formula, source, cell volume [Å³]
"YbPt3 (Pm-3m, Z = 1, diffraction)", experimental, 65.94
"AlPt5P (tetragonal 1-5-1 layered structure, P4/mmm, 7 atoms per cell, 300 K, synchrotron powder XRD)", experimental, 103.4
"H4C6SBr2 (P21/c, Z = 4, 173 K, diffraction)", experimental, 760.4
"LaRhO3 (Pnma, 20 atoms per cell, 294 K, diffraction)", experimental, 248.7
"LiH5C2O2 (Pbca, 80 atoms per cell, 295 K, diffraction)", experimental, 648.3
"B4Rh5 (P63/mmc, 18 atoms per cell, diffraction)", experimental, 193
"NdFe3(BO3)4 (huntite type, trigonal, R32, hexagonal axes, 60 atoms per cell, single crystal, 300 K, hexagonal setting, single-crystal x-ray diffraction)", experimental, 604.2
"V (Im-3m, 2 atoms per cell, contains 0.038 wt% O and 0.021 wt% N, X-ray diffraction)", experimental, 27.77
"ZnS (wurtzite 2H, P63mc, 4 atoms per cell, synthetic)", experimental, 79.11
"C2H8PO6N (P21/c, Z = 4, diffraction)", experimental, 631.1
"YbPtAl (Pnma, Z = 4, X-ray diffraction)", experimental, 226.3
"K2Ag2SnSe4 (P2/c, 18 atoms per cell, diffraction)", experimental, 499.4